DFT results

Task: estimate the r2SCAN+rVV10 result for Cu4RbCsF12 (I-4m2, no. 119).
Answer: max. atomic moment 0.98 μB and J_s 0.00 T

Task: estimate the HSE06 hybrid DFT result for Mg2Ca2Sr2AsP3 (Cm, no. 8) (+0.75% [001]/[010] shear strain).
Answer: min. optical phonon freq. at Γ (imag. as negative) 84.35 cm⁻¹

Q: What does HSE06 hybrid DFT give for Rb3Sc2PaTe6 (C2/m)?
A: The calculated band gap is 0.00 eV.

Task: estimate the r2SCAN meta-GGA result for SnIn15Mg4 (P4/mmm, no. 123).
Answer: electronic DOS at the Fermi energy 0.36 per eV per atom

Q: What does r2SCAN with spin–orbit coupling give for C10H11N3O4 (P-1, no. 2)?
A: The r2SCAN band gap with spin-orbit coupling is 3.00 eV.

Task: estimate the r2SCAN+U result for V4Mn5O12 (C2/c, no. 15).
Answer: electron effective mass perpendicular to the bc plane 3.6 m0, m_e* along c 13 m0 and electron m* (∥ b) 40 m0

Q: What does r2SCAN meta-GGA give for InGa2PAs2 (Imm2, no. 44)?
A: The theoretical density is 5.090 g/cm^3, the ⟨d_NN⟩ is 2.424 Å, the a-axis lattice constant is 4.058 Å, the unit cell dimension b is 12.14 Å, the cell length c is 5.761 Å and the mean distance between the indium site and the 4 closest atoms is 2.589 Å.

Task: estimate the r2SCAN meta-GGA result for the (101) surface of alpha-NaNH2 (Fddd) (ending in H over Na).
Answer: outward relaxation of surface H atoms relative to the slab center 0.00 Å

Q: What does r2SCAN+D3(BJ) give for Bi4CaSrO8 (Cm, no. 8) (+2.4% (100) biaxial strain) (remark: without LO-TO splitting)?
A: The highest-frequency Γ mode without LO–TO splitting is 688 cm⁻¹.

Task: estimate the r2SCAN+rVV10 with HSE06 band edges result for the point defect O_S in Pt3Rb2S4 (Fmmm, no. 69).
Answer: trap level E_t − E_v (+/0) 0.09 eV, donor ionization energy (+/0) 2.28 eV, acceptor ionization energy (0/-) 2.27 eV and trap depth E_c − E_t (0/-) 0.09 eV

Task: estimate the r2SCAN meta-GGA result for CuLaF6 (R-3, no. 148).
Answer: average Bader volume of La 19.2 Å3, average Bader volume of Cu 6.9 Å3 and average Bader volume of F 14.9 Å3

Q: What does DFT (PBEsol) give for Au2BaSiTe3Se (Cm, no. 8)?
A: The cell volume per atom is 28.6 A^3/atom.

Q: What does r2SCAN+rVV10 give for a Ni2Ge (001) (Pnma)/Cu2HgGeS4 (110) (I-42m) junction?
A: The shortest interatomic distance across the interface is 2.18 Å and the interfacial dipole energy is -0.483 eV.

Task: estimate the RPBE result for rock-salt LiBr (Fm-3m).
Answer: shear modulus (isotropic average) 13.0 GPa, polycrystalline elastic modulus E 32.6 GPa, polycrystalline Poisson's ratio ν 0.253, elastic stiffness constant C11 32.7 GPa, elastic stiffness constant C12 16.7 GPa and elastic stiffness constant C13 16.7 GPa
In the lab, it shows a shear modulus of 15.06 GPa (rock salt, 295 K, Hill average of single-crystal elastic constants, ultrasonic pulse), a Young's modulus of 37.67 GPa (NaCl structure, polycrystal, 298 K, Voigt-Reuss-Hill average of single-crystal constants, from single-crystal elastic constants), a Poisson's ratio of 0.256 (298 K, isotropic value quoted from compiled elastic data), a C11 of 39.4 GPa (single crystal, 298 K) and a C12 of 18.8 GPa (rock salt, single crystal).

Q: What does r2SCAN+rVV10 with HSE06 band edges give for the point defect H_i in ScCuSb2S5 (Cmc2_1, no. 36)?
A: The trap level E_t − E_v (+/-) is 1.01 eV and the trap depth E_c − E_t (+/-) is 0.56 eV.

Q: What does r2SCAN meta-GGA give for silver zinc tin sulfide (I-4, no. 82) (300 K)?
A: The phonon thermal conductivity in the a direction inside one 100 nm grain is 0.69 W/(m·K), the b-axis κ_ph within one 100 nm crystallite is 0.69 W/(m·K) and the lattice thermal conductivity κ_L of an individual 100 nm crystallite along the c axis is 0.62 W/(m·K).

Task: estimate the r2SCAN+U shifted to the HSE06 gap result for MgMn2O4 (Cm).
Answer: n_∞ 2.18, high-frequency dielectric constant 4.74, n at 589 nm 2.34, double refraction at long wavelengths 0.143, birefringence at a wavelength of 589 nm 0.211 and absorption threshold for vertical transitions at α = 1 μm⁻¹ 2.33 eV

Task: estimate the r2SCAN+rVV10 result for an InI (010) (Cmcm)/BaF2 (110) (Fm-3m) junction.
Answer: separation work 0.325 J/m2, shortest interatomic distance across the interface 2.42 Å and interfacial dipole energy 1.22 eV

Q: What does DFT (PBEsol) give for Zr2AgAl (P4/mmm) (+1.5% uniaxial strain along [110])?
A: The Fermi velocity averaged over the Fermi surface is 3.619 10⁵ m/s, the energy difference ΔE with respect to the unstrained lattice is 1.235 meV/atom and the axial stress under uniaxial loading (tensile positive) is 1.584 GPa.

Q: What does r2SCAN meta-GGA give for Pd2PrAs2 (I4/mmm, no. 139)?
A: The ħω_p is 4.42 eV, the r.m.s. Fermi speed is 6.92 ×10⁵ m/s, the ρ_0λ product is 17.8 ×10⁻¹⁶ Ω m², the lowest plasma frequency ω_p is 4.10 eV, the highest plasma frequency ω_p in any direction is 4.99 eV and the ρλ product along the best axis is 13.7 ×10⁻¹⁶ Ω m².

Task: estimate the r2SCAN meta-GGA result for Au2Ir3La6 (C2/m, no. 12).
Answer: ħω_p 2.24 eV, r.m.s. Fermi speed 3.34 ×10⁵ m/s, ρ_0λ product 35.2 ×10⁻¹⁶ Ω m², lowest plasma frequency ω_p 1.96 eV, highest plasma frequency ω_p in any direction 2.42 eV and ρλ product along the best axis 29.0 ×10⁻¹⁶ Ω m²

Task: estimate the r2SCAN meta-GGA result for Rh2FeV (P4/mmm, no. 123).
Answer: shear modulus μ 102 GPa, E-modulus 265 GPa, Poisson's ratio (μ) 0.29, theoretical density 9.75 g/cm^3, inverse volume compressibility 214 GPa and A_U 0.82

Q: What does MACE-MPA-0 (machine-learned potential) give for RhMnCaP2 (I-4m2, no. 119) (+1% strain along [100], no Poisson relaxation)?
A: The min. optical phonon freq. at Γ (imag. as negative) is 142.6 cm⁻¹.

Q: What does r2SCAN with HSE06 band edges give for S on Se's site in Cu2CdSiSe2S2 (C2) (in the growth that favours it most)?
A: The E_f(q = 0, E_F = E_VBM) is 0.06 eV.

Q: What does HSE06 hybrid DFT give for Sn2Al2Ca2O9 (Pbcn, no. 60)?
A: The calculated band gap is 4.84 eV.

Q: What does r2SCAN meta-GGA give for glassy Si–B–O–N (27.9 at.% Si, 10.9 at.% B, 39.2 at.% O and 22 at.% N) (remark: a learned potential made the glass)?
A: The static k value is 4.96.

Task: estimate the r2SCAN+rVV10 shifted to the HSE06 gap result for C14H11ClN2OS (P-1, no. 2).
Answer: index of refraction at 24° to the a-axis for a wavelength of 589 nm 1.62, n(589 nm) at 31° from the b axis 2.05 and n (λ = 589 nm, E at 58° to c) 2.22

Q: What does r2SCAN+rVV10 give for Sr5Ga2P6 (Pbam)?
A: The per-atom electron population of the occupied Ga(4s) states is 1.1, the centre of gravity of the occupied Ga 4s states with respect to the top of the valence band is -7.47 eV, the per-atom electron population of the occupied Ga(4p) states is 2.0, the per-atom electron population of the occupied P(3p) states is 4.4 and the centre of gravity of the occupied P 3p states with respect to the top of the valence band is -2.37 eV.

Task: estimate the r2SCAN meta-GGA result for ScCo2CP (Cmcm).
Answer: 44 component of the elastic stiffness tensor in Voigt notation 67.8 GPa, 55 component of the elastic stiffness tensor in Voigt notation 119 GPa and 66 component of the elastic stiffness tensor in Voigt notation 83.7 GPa

Q: What does r2SCAN meta-GGA give for Cu2GdCsP2 (P-3m1, no. 164)?
A: The J_s is 0.62 T and the degree of spin polarisation at the Fermi energy is 28 %.

Task: estimate the LAK result for NiPtGe (P4/nmm, no. 129).
Answer: near-Fermi-level density of states (DOS, window half-width ≈ 0.4 eV) 0.211 states/eV per atom

Task: estimate the r2SCAN with HSE06 band edges result for the point defect Pm_Sn in Sn9TiO20 (C2/m, no. 12) (Wyckoff 4i, x = 0.2, y = 0, z = 0.2, growth conditions giving the defect its lowest formation energy) (remark: further charges may be stable).
Answer: defect formation energy at mid-gap 2.37 eV